[r2SCAN+U] monoclinic FeB2O4 in C2: atomic volume = 8.6 Å3/atom
[DFT (r2SCAN)] rhombohedral Y6Fe7Al5 in R-3m: atomic volume = 18.3 Å3/atom
[r2SCAN+U] tetragonal BaMnI4 in I41/amd: atomic volume = 48.9 Å3/atom
[DFT (r2SCAN)] tetragonal Mn2Ir4AlSb in P4/mmm: atomic volume = 14.6 Å3/atom
[DFT (PBEsol)] ferroelectric LiNbO3, at 16 GPa: atomic volume = 9.4 Å3/atom [experiment: LiNbO3 (R3c) at ambient pressure: volume = 10.62 Å³/atom (diffraction)]
[rev-vdW-DF2] tetragonal CuAlGeS4 in I-4: atomic volume = 20.0 Å3/atom
[r2SCAN+U] rhombohedral Mn3InO5 in R3m: atomic volume = 12.5 Å3/atom
[PBE+rVV10L] zinc-blende BP, at 20 GPa: atomic volume = 10.6 Å3/atom [experiment: BP (F-43m) at ambient pressure: volume = 11.68 Å³/atom (diffraction)]